- Th2CuSi3 (P-6m2): DFT (r2SCAN) energy above hull 12 meV/atom, cohesive energy 5.68 eV/atom, states at Fermi level 0.37 per eV per atom, unenhanced Sommerfeld coefficient 5.22 mJ/(mol K²), density 8.39 g/cm³, formation energy with spin-orbit coupling -0.725 eV/atom
- Zr4Ir2Co (R-3m), at 4 GPa: PBEsol+DMFT electronic heat capacity coefficient γ 24.374 mJ/(mol K²)
- HfTi2C (Cmmm): DFT (r2SCAN) energy above hull 77 meV/atom, cohesive energy 6.34 eV/atom, states at Fermi level 0.72 per eV per atom, unenhanced Sommerfeld coefficient 6.84 mJ/(mol K²), density 7.61 g/cm³, formation energy with spin-orbit coupling -0.500 eV/atom
- VMo (Pm-3m): DFT (r2SCAN) energy above hull 0.0 meV/atom, cohesive energy 5.28 eV/atom, states at Fermi level 0.61 per eV per atom, unenhanced Sommerfeld coefficient 2.88 mJ/(mol K²), density 8.54 g/cm³
- Zr6FeAl2 (P-62m): PBEsol+DMFT electronic heat capacity coefficient γ 30.420 mJ/(mol K²)
- Y3Mg3IrPt2 (P-62m): DFT (r2SCAN) energy above hull 10 meV/atom, cohesive energy 4.90 eV/atom, states at Fermi level 0.60 per eV per atom, unenhanced Sommerfeld coefficient 12.78 mJ/(mol K²), density 8.08 g/cm³, formation energy with spin-orbit coupling -0.888 eV/atom
- Sc2IrPt3Si4 (P-4m2): DFT (r2SCAN) energy above hull 33 meV/atom, cohesive energy 6.14 eV/atom, states at Fermi level 0.38 per eV per atom, unenhanced Sommerfeld coefficient 9.0 mJ/(mol K²), density 10.15 g/cm³, formation energy with spin-orbit coupling -1.040 eV/atom
- YCoHfN3 (Pnma): PET-OMat, harmonic, at constant volume, on a structure that the potential relaxed and DFT didn't harmonic heat capacity at 298 K by a learned potential 118.2 J/(mol K)
- Sr2Pt2Ag (Immm): DFT (r2SCAN) energy above hull 0.0 meV/atom, cohesive energy 4.31 eV/atom, states at Fermi level 0.31 per eV per atom, unenhanced Sommerfeld coefficient 3.65 mJ/(mol K²), density 9.31 g/cm³, formation energy with spin-orbit coupling -0.713 eV/atom
- LaZn2 (P63/mmc): DFT (r2SCAN) energy above hull 50 meV/atom, cohesive energy 2.64 eV/atom, states at Fermi level 0.45 per eV per atom, unenhanced Sommerfeld coefficient 3.21 mJ/(mol K²), density 7.17 g/cm³
- amorphous Ge26Se50Te24: r2SCAN+rVV10 (remark: a learned potential made the glass) vibrational entropy at 300 K 5.11 k_B per atom, zero-point energy 25.8 meV/atom
- ruthenium oxide (RuO2) (P42/mnm), double counting: following, bands: pbesol, kelvin: 600: PBEsol+DMFT at 600 K, paramagnetic paramagnet's gap by DMFT 0.0 eV, mass enhancement by DMFT 1.73, electronic heat capacity coefficient γ by DMFT, per formula unit 14.7 mJ/(mol K²), paramagnet's largest lasting local moment along one axis by DMFT 0.70 μB, largest instantaneous local moment along one axis by DMFT 1.68 μB [measured: RuO2 (P42/mnm): Sommerfeld coefficient = 5.13 mJ/(mol K²) (from 1.1 to 10 K, from the heat capacity, on a single crystal); RuO2 (rutile, P42/mnm): band gap = 0 eV (metallic, no gap)]
- ScNi3Ga2 (P6/mmm): DFT (r2SCAN) energy above hull 53 meV/atom, cohesive energy 4.45 eV/atom, states at Fermi level 0.48 per eV per atom, unenhanced Sommerfeld coefficient 6.78 mJ/(mol K²), density 7.22 g/cm³
- ScMn3Ni8 (P3m1): DFT (r2SCAN) energy above hull 48 meV/atom, cohesive energy 4.50 eV/atom, states at Fermi level 1.00 per eV per atom, unenhanced Sommerfeld coefficient 28.2 mJ/(mol K²), density 7.60 g/cm³
- YMnCo (Imma): DFT (r2SCAN) energy above hull 76 meV/atom, cohesive energy 4.10 eV/atom, states at Fermi level 0.65 per eV per atom, unenhanced Sommerfeld coefficient 4.62 mJ/(mol K²), density 6.58 g/cm³
- La2Ir9B6 (P6/mmm): DFT (r2SCAN) energy above hull 0.0 meV/atom, cohesive energy 7.08 eV/atom, states at Fermi level 0.22 per eV per atom, unenhanced Sommerfeld coefficient 8.7 mJ/(mol K²), density 14.29 g/cm³, formation energy with spin-orbit coupling -0.640 eV/atom
- Ca8MgPd2 (C2/m): DFT (r2SCAN) energy above hull 50 meV/atom, cohesive energy 2.69 eV/atom, states at Fermi level 0.83 per eV per atom, unenhanced Sommerfeld coefficient 21.6 mJ/(mol K²), density 2.57 g/cm³
- Y3Pd5Ga6 (Pmmn): DFT (r2SCAN) energy above hull 8 meV/atom, cohesive energy 4.41 eV/atom, states at Fermi level 0.46 per eV per atom, unenhanced Sommerfeld coefficient 15.3 mJ/(mol K²), density 8.05 g/cm³
- MoV2S6 (R-3): PBEsol+DMFT electronic heat capacity coefficient γ 19.980 mJ/(mol K²)
- RuIn3 (P42/mnm): DFT (r2SCAN) volume at 300 K 22.68 Å³/atom, density at 300 K 8.15 g/cm³, static bulk modulus 94 GPa, bulk modulus at 0 K 92 GPa, bulk modulus at 300 K 90 GPa, heat capacity at constant pressure at 300 K 96.8 J/(mol K) [measured: heat capacity = 100 J/(mol K) (single crystal, 300 K, specific heat)]
- TiAuZn (P63/mmc): DFT (r2SCAN) energy above hull 0.0 meV/atom, cohesive energy 3.59 eV/atom, states at Fermi level 0.52 per eV per atom, unenhanced Sommerfeld coefficient 3.66 mJ/(mol K²), density 10.85 g/cm³, formation energy with spin-orbit coupling -0.431 eV/atom
- TaNiIrAl (F-43m): DFT (r2SCAN) energy above hull 82 meV/atom, cohesive energy 6.46 eV/atom, states at Fermi level 0.62 per eV per atom, unenhanced Sommerfeld coefficient 5.80 mJ/(mol K²), density 13.33 g/cm³, formation energy with spin-orbit coupling -0.628 eV/atom
- CoPtPd2 (I-4m2), on the lattice of CoPtNi2: PBEsol+DMFT electronic heat capacity coefficient γ 52.92 mJ/(mol K²)
- NbMnGaC (P-3m1): DFT (r2SCAN) energy above hull 85 meV/atom, cohesive energy 5.38 eV/atom, states at Fermi level 0.40 per eV per atom, unenhanced Sommerfeld coefficient 3.80 mJ/(mol K²), density 7.33 g/cm³